Computed values

DFT-HSE06 gives K3TiS4 [Pmm2] a computed band-gap energy of 1.77 eV.
Experimentally, unstrained TiN (Fm-3m) has a volume of 9.51 Å³/atom (diffraction). RPBE predicts that TiN (-2% uniaxial strain along [111]) has a mean atomic volume of 9.7 Å3/atom.
r2SCAN+rVV10 gives KMo3Te9 [Cm] an ωp,max of 3.45 eV and a plasma frequency anisotropy ωp,max/ωp,mid of 4.4.
r2SCAN with the coupling to phonons gives Zr4Ni4Pb3Bi [P-43m] a γ (r2SCAN) of 9.23 mJ/(mol K²).